Crystal; Symmetry; System; measured; Functional; Result
rutile germanium dioxide (GeO2); P4_2/mnm; at p = 8 GPa; "GeO2 (rutile, P42/mnm) at ambient pressure: linear thermal expansion coefficient 6.1 10⁻⁶/K (in the basal plane, 298 K), Grüneisen parameter 1.166 (293 K, thermal, from Hill average bulk modulus, ultrasonic pulse); GeO2 (tetragonal, P42/mnm) at ambient pressure: linear thermal expansion coefficient 4.51 10⁻⁶/K (300 K, directional average), linear thermal expansion coefficient 1.61 10⁻⁶/K (along c, 300 K), heat capacity 50.166 J/(mol K) (298 K)"; PET-OMAD-S (machine-learned potential); "wavenumber of the lowest-lying optical phonon at the Brillouin zone centre (negative if imaginary) 95.79 1/cm; αV/3 (300 K) 4.097 ppm/K; α⊥c(300 K) 5.589 ppm/K; CTE ∥ c at 300 K 1.113 ppm/K; mode-averaged Grüneisen parameter at T = 300 K 1.035; isobaric heat capacity Cp at T = 300 K 51.06 J/(mol K)"
ordered Ga0.5Al0.5P; P-4m2; -; -; PET-OMAD-S (machine-learned potential); "wavenumber of the lowest-lying optical phonon at the Brillouin zone centre (negative if imaginary) 113.5 1/cm; αV/3 (300 K) 3.696 ppm/K; mode-averaged Grüneisen parameter at T = 300 K 0.511; isobaric heat capacity Cp at T = 300 K 42.76 J/(mol K); third-law entropy at 298.15 K 48.86 J/(mol K)"
A15 V3Au; Pm-3n; -; -; PET-OMAD-S (machine-learned potential); "wavenumber of the lowest-lying optical phonon at the Brillouin zone centre (negative if imaginary) 85.77 1/cm; αV/3 (300 K) 8.748 ppm/K; mode-averaged Grüneisen parameter at T = 300 K 1.836; isobaric heat capacity Cp at T = 300 K 94.64 J/(mol K); third-law entropy at 298.15 K 123.64 J/(mol K)"
Sr2PI; R-3m; -; -; DFT (PBEsol); "wavenumber of the lowest-lying optical phonon at the Brillouin zone centre (negative if imaginary) 62.19 1/cm; αV/3 (300 K) 18.24 ppm/K; α⊥c(300 K) 15.26 ppm/K; CTE ∥ c at 300 K 24.20 ppm/K; mode-averaged Grüneisen parameter at T = 300 K 1.440; isobaric heat capacity Cp at T = 300 K 98.44 J/(mol K)"
hexagonal La2O3; P-3m1; at 8 GPa; La2O3 (P-3m1) at ambient pressure: linear thermal expansion coefficient 11.9 10⁻⁶/K (298 to 1053 K), heat capacity 108.8 J/(mol K) (298.15 K, evaluated compilation), standard entropy 127.3 J/(mol K) (298.15 K, evaluated compilation); DFT (PBEsol); "wavenumber of the lowest-lying optical phonon at the Brillouin zone centre (negative if imaginary) 114.7 1/cm; αV/3 (300 K) 7.956 ppm/K; mode-averaged Grüneisen parameter at T = 300 K 1.482; isobaric heat capacity Cp at T = 300 K 106.30 J/(mol K); third-law entropy at 298.15 K 119.00 J/(mol K)"
stishovite (SiO2); P42/mnm; -; linear thermal expansion coefficient 8 10⁻⁶/K (stishovite, along a, 291 to 773 K), linear thermal expansion coefficient 7.8 10⁻⁶/K (stishovite, along a, 300 K), linear thermal expansion coefficient 4.1 10⁻⁶/K (stishovite, along c, 298 to 673 K), Grüneisen parameter 1.2 (stishovite), heat capacity 42.99 J/(mol K) (298.15 K, evaluated compilation); PET-OMAD-S (machine-learned potential); "wavenumber of the lowest-lying optical phonon at the Brillouin zone centre (negative if imaginary) 189.9 1/cm; αV/3 (300 K) 4.450 ppm/K; α⊥c(300 K) 6.115 ppm/K; CTE ∥ c at 300 K 1.118 ppm/K; mode-averaged Grüneisen parameter at T = 300 K 1.226; isobaric heat capacity Cp at T = 300 K 42.84 J/(mol K)"
PdAsS; P2_13; -; -; DFT (PBEsol); "wavenumber of the lowest-lying optical phonon at the Brillouin zone centre (negative if imaginary) 99.10 1/cm; αV/3 (300 K) 8.043 ppm/K; mode-averaged Grüneisen parameter at T = 300 K 1.317; isobaric heat capacity Cp at T = 300 K 70.53 J/(mol K); third-law entropy at 298.15 K 90.45 J/(mol K)"
Li3Au; Fm-3m; -; -; DFT (PBEsol); "wavenumber of the lowest-lying optical phonon at the Brillouin zone centre (negative if imaginary) 176.7 1/cm; αV/3 (300 K) 33.97 ppm/K; mode-averaged Grüneisen parameter at T = 300 K 1.561; isobaric heat capacity Cp at T = 300 K 92.60 J/(mol K); third-law entropy at 298.15 K 120.84 J/(mol K)"
ZrIr2Zn; Fm-3m; -; -; PET-OMAD-S (machine-learned potential); "wavenumber of the lowest-lying optical phonon at the Brillouin zone centre (negative if imaginary) 147.7 1/cm; αV/3 (300 K) 8.179 ppm/K; mode-averaged Grüneisen parameter at T = 300 K 2.027; isobaric heat capacity Cp at T = 300 K 96.36 J/(mol K); third-law entropy at 298.15 K 139.00 J/(mol K)"
antiperovskite Sc3AlC; Pm-3m; -; -; PET-OMAD-S (machine-learned potential); "wavenumber of the lowest-lying optical phonon at the Brillouin zone centre (negative if imaginary) 183.0 1/cm; αV/3 (300 K) 7.779 ppm/K; mode-averaged Grüneisen parameter at T = 300 K 1.133; isobaric heat capacity Cp at T = 300 K 108.25 J/(mol K); third-law entropy at 298.15 K 118.55 J/(mol K)"
rosiaite-type lead metaantimonate (PbSb2O6); -; -; -; DFT (PBEsol); "wavenumber of the lowest-lying optical phonon at the Brillouin zone centre (negative if imaginary) 75.96 1/cm; αV/3 (300 K) 6.675 ppm/K; mode-averaged Grüneisen parameter at T = 300 K 0.844; isobaric heat capacity Cp at T = 300 K 172.26 J/(mol K); third-law entropy at 298.15 K 198.45 J/(mol K)"
Ga3P2N; P3m1; -; -; DFT (PBEsol); "wavenumber of the lowest-lying optical phonon at the Brillouin zone centre (negative if imaginary) 70.04 1/cm; αV/3 (300 K) 6.728 ppm/K; α⊥c(300 K) 8.985 ppm/K; CTE ∥ c at 300 K 2.216 ppm/K; mode-averaged Grüneisen parameter at T = 300 K 0.968; isobaric heat capacity Cp at T = 300 K 127.62 J/(mol K)"
hcp technetium (Tc); P6_3/mmc; -; linear thermal expansion coefficient 8.2 10⁻⁶/K (hcp, 298 K), linear thermal expansion coefficient 7 10⁻⁶/K (hcp, 293 K), linear thermal expansion coefficient 7.06 10⁻⁶/K (hcp, along c), heat capacity 5.8 cal/(mol K); PET-OMAD-S (machine-learned potential); "wavenumber of the lowest-lying optical phonon at the Brillouin zone centre (negative if imaginary) 129.4 1/cm; αV/3 (300 K) 8.313 ppm/K; α⊥c(300 K) 8.948 ppm/K; CTE ∥ c at 300 K 7.042 ppm/K; mode-averaged Grüneisen parameter at T = 300 K 2.453; isobaric heat capacity Cp at T = 300 K 24.07 J/(mol K)"
geikielite (MgTiO3); R-3; -; linear thermal expansion coefficient 9.2 10⁻⁶/K (313 to 673 K, commercial dielectric ceramic grade), heat capacity 91.88 J/(mol K) (298 K), standard entropy 74.6 J/(mol K) (geikelite, 298.15 K); PET-OMAD-S (machine-learned potential); "wavenumber of the lowest-lying optical phonon at the Brillouin zone centre (negative if imaginary) 214.1 1/cm; αV/3 (300 K) 8.728 ppm/K; mode-averaged Grüneisen parameter at T = 300 K 1.438; isobaric heat capacity Cp at T = 300 K 93.70 J/(mol K); third-law entropy at 298.15 K 76.45 J/(mol K)"
AlGaN2; R-3m; -; -; DFT (PBEsol); "wavenumber of the lowest-lying optical phonon at the Brillouin zone centre (negative if imaginary) 195.6 1/cm; αV/3 (300 K) 8.814 ppm/K; α⊥c(300 K) 8.819 ppm/K; CTE ∥ c at 300 K 8.803 ppm/K; mode-averaged Grüneisen parameter at T = 300 K 1.927; isobaric heat capacity Cp at T = 300 K 73.72 J/(mol K)"
TaMoN; P4/nmm; -; -; DFT (PBEsol); "wavenumber of the lowest-lying optical phonon at the Brillouin zone centre (negative if imaginary) 111.4 1/cm; αV/3 (300 K) 5.010 ppm/K; mode-averaged Grüneisen parameter at T = 300 K 1.768; isobaric heat capacity Cp at T = 300 K 61.83 J/(mol K); third-law entropy at 298.15 K 67.80 J/(mol K)"
ordered Ge0.25Si0.75; P3m1; -; -; PET-OMAD-S (machine-learned potential); "wavenumber of the lowest-lying optical phonon at the Brillouin zone centre (negative if imaginary) 61.88 1/cm; αV/3 (300 K) 1.800 ppm/K; α⊥c(300 K) 3.864 ppm/K; CTE ∥ c at 300 K -2.327 ppm/K; mode-averaged Grüneisen parameter at T = 300 K 0.263; isobaric heat capacity Cp at T = 300 K 20.91 J/(mol K)"
full-Heusler YPd2Sn; -; -; -; DFT (PBEsol); "wavenumber of the lowest-lying optical phonon at the Brillouin zone centre (negative if imaginary) 66.84 1/cm; αV/3 (300 K) 18.69 ppm/K; mode-averaged Grüneisen parameter at T = 300 K 3.201; isobaric heat capacity Cp at T = 300 K 103.96 J/(mol K); third-law entropy at 298.15 K 184.08 J/(mol K)"
indium(I) iodide (InI); Cmcm; at p = 3 GPa; InI (Cmcm) at ambient pressure: linear thermal expansion coefficient 11 10⁻⁶/K (along a, 298 to 498 K, X-ray diffraction), heat capacity 52.7 J/(mol K) (single crystal, 300 K), standard entropy 130 J/(mol K) (298 K); DFT (PBEsol); "wavenumber of the lowest-lying optical phonon at the Brillouin zone centre (negative if imaginary) 28.72 1/cm; αV/3 (300 K) 21.83 ppm/K; mode-averaged Grüneisen parameter at T = 300 K 1.847; isobaric heat capacity Cp at T = 300 K 51.14 J/(mol K); third-law entropy at 298.15 K 106.98 J/(mol K)"
hcp Hf; P63/mmc; -; linear thermal expansion coefficient 5.9 10⁻⁶/K (α (hcp), 273 to 873 K, isotropic average), Grüneisen parameter 1, heat capacity 26.1 J/(mol K) (α, hcp, 298 to 373 K), standard entropy 10.41 cal/(mol K) (hexagonal, 298 K); DFT (PBE); "wavenumber of the lowest-lying optical phonon at the Brillouin zone centre (negative if imaginary) 82.73 1/cm; αV/3 (300 K) 7.077 ppm/K; mode-averaged Grüneisen parameter at T = 300 K 1.242; isobaric heat capacity Cp at T = 300 K 25.24 J/(mol K); third-law entropy at 298.15 K 45.33 J/(mol K)"
CuInTe2; I-42d; -; linear thermal expansion coefficient 7.1 10⁻⁶/K (chalcopyrite, 300 K), standard entropy 180.8 J/(mol K) (298 K, integrated from measured Cp, low-temperature calorimetry); DFT (PBEsol); "wavenumber of the lowest-lying optical phonon at the Brillouin zone centre (negative if imaginary) 49.21 1/cm; αV/3 (300 K) 7.752 ppm/K; mode-averaged Grüneisen parameter at T = 300 K 0.875; isobaric heat capacity Cp at T = 300 K 97.28 J/(mol K); third-law entropy at 298.15 K 173.40 J/(mol K)"
TiCu; Pnma; -; -; DFT (PBEsol); "wavenumber of the lowest-lying optical phonon at the Brillouin zone centre (negative if imaginary) 53.10 1/cm; αV/3 (300 K) 12.63 ppm/K; mode-averaged Grüneisen parameter at T = 300 K 1.697; isobaric heat capacity Cp at T = 300 K 49.32 J/(mol K); third-law entropy at 298.15 K 66.18 J/(mol K)"
ordered Cd0.5Hg0.5S; P-4m2; -; -; DFT (PBEsol); "wavenumber of the lowest-lying optical phonon at the Brillouin zone centre (negative if imaginary) 34.00 1/cm; αV/3 (300 K) 3.150 ppm/K; mode-averaged Grüneisen parameter at T = 300 K 0.374; isobaric heat capacity Cp at T = 300 K 46.66 J/(mol K); third-law entropy at 298.15 K 80.06 J/(mol K)"
half-Heusler ZrCoSb; F-43m; -; linear thermal expansion coefficient 7.5 10⁻⁶/K (powder, 300 to 1073 K, high-temperature XRD in He); DFT (PBEsol); "wavenumber of the lowest-lying optical phonon at the Brillouin zone centre (negative if imaginary) 207.9 1/cm; αV/3 (300 K) 7.544 ppm/K; mode-averaged Grüneisen parameter at T = 300 K 1.605; isobaric heat capacity Cp at T = 300 K 70.44 J/(mol K); third-law entropy at 298.15 K 89.40 J/(mol K)"
InBP2; R3m; -; -; PET-OMAD-S (machine-learned potential); "wavenumber of the lowest-lying optical phonon at the Brillouin zone centre (negative if imaginary) 102.4 1/cm; αV/3 (300 K) 4.678 ppm/K; α⊥c(300 K) 5.683 ppm/K; CTE ∥ c at 300 K 2.669 ppm/K; mode-averaged Grüneisen parameter at T = 300 K 0.620; isobaric heat capacity Cp at T = 300 K 81.04 J/(mol K)"
marcasite-type FeSe2; Pnnm; -; heat capacity 72.96 J/(mol K) (marcasite, 298.68 K), standard entropy 20.76 cal/(mol K) (ferroselite, 298 K); PET-OMAD-S (machine-learned potential); "wavenumber of the lowest-lying optical phonon at the Brillouin zone centre (negative if imaginary) 140.6 1/cm; αV/3 (300 K) 9.140 ppm/K; mode-averaged Grüneisen parameter at T = 300 K 1.457; isobaric heat capacity Cp at T = 300 K 69.03 J/(mol K); third-law entropy at 298.15 K 80.07 J/(mol K)"
MgHg2Te3; P3m1; -; -; DFT (PBEsol); "wavenumber of the lowest-lying optical phonon at the Brillouin zone centre (negative if imaginary) 19.03 1/cm; αV/3 (300 K) 4.186 ppm/K; mode-averaged Grüneisen parameter at T = 300 K 0.423; isobaric heat capacity Cp at T = 300 K 145.26 J/(mol K); third-law entropy at 298.15 K 291.60 J/(mol K)"
gamma-molybdenum monocarbide (MoC); P-6m2; -; "MoC (hexagonal): linear thermal expansion coefficient 5.76 10⁻⁶/K; MoC (phase not stated): linear thermal expansion coefficient 5.95 10⁻⁶/K (273 to 1073 K), heat capacity 30.88 J/(mol K) (298.15 K)"; PET-OMAD-S (machine-learned potential); "wavenumber of the lowest-lying optical phonon at the Brillouin zone centre (negative if imaginary) 579.9 1/cm; αV/3 (300 K) 4.550 ppm/K; α⊥c(300 K) 4.340 ppm/K; CTE ∥ c at 300 K 4.970 ppm/K; mode-averaged Grüneisen parameter at T = 300 K 1.508; isobaric heat capacity Cp at T = 300 K 35.70 J/(mol K)"
NaAlSi; P4/nmm; at 2 GPa; -; PET-OMAD-S (machine-learned potential); "wavenumber of the lowest-lying optical phonon at the Brillouin zone centre (negative if imaginary) 133.6 1/cm; αV/3 (300 K) 19.51 ppm/K; α⊥c(300 K) 15.26 ppm/K; CTE ∥ c at 300 K 28.01 ppm/K; mode-averaged Grüneisen parameter at T = 300 K 1.455; isobaric heat capacity Cp at T = 300 K 69.15 J/(mol K)"
NaScSe2; R-3m; -; -; DFT (PBEsol); "wavenumber of the lowest-lying optical phonon at the Brillouin zone centre (negative if imaginary) 129.5 1/cm; αV/3 (300 K) 17.92 ppm/K; α⊥c(300 K) 14.85 ppm/K; CTE ∥ c at 300 K 24.06 ppm/K; mode-averaged Grüneisen parameter at T = 300 K 1.410; isobaric heat capacity Cp at T = 300 K 97.08 J/(mol K)"
calcium chloride (CaCl2); Fm-3m; -; "CaCl2 (Pnnm): linear thermal expansion coefficient 22.3 10⁻⁶/K (300 to 463 K), standard entropy 108.4 J/(mol K) (298.15 K, evaluated compilation); CaCl2 (hydrophilite, Pnnm): heat capacity 72.83 J/(mol K) (298 K)"; DFT (PBEsol); "wavenumber of the lowest-lying optical phonon at the Brillouin zone centre (negative if imaginary) 159.4 1/cm; αV/3 (300 K) 25.95 ppm/K; mode-averaged Grüneisen parameter at T = 300 K 2.091; isobaric heat capacity Cp at T = 300 K 74.79 J/(mol K); third-law entropy at 298.15 K 105.93 J/(mol K)"
delafossite copper indium oxide (CuInO2); R-3m; -; -; DFT (PBEsol); "wavenumber of the lowest-lying optical phonon at the Brillouin zone centre (negative if imaginary) 123.5 1/cm; αV/3 (300 K) 4.169 ppm/K; α⊥c(300 K) 4.988 ppm/K; CTE ∥ c at 300 K 2.532 ppm/K; mode-averaged Grüneisen parameter at T = 300 K 0.645; isobaric heat capacity Cp at T = 300 K 80.88 J/(mol K)"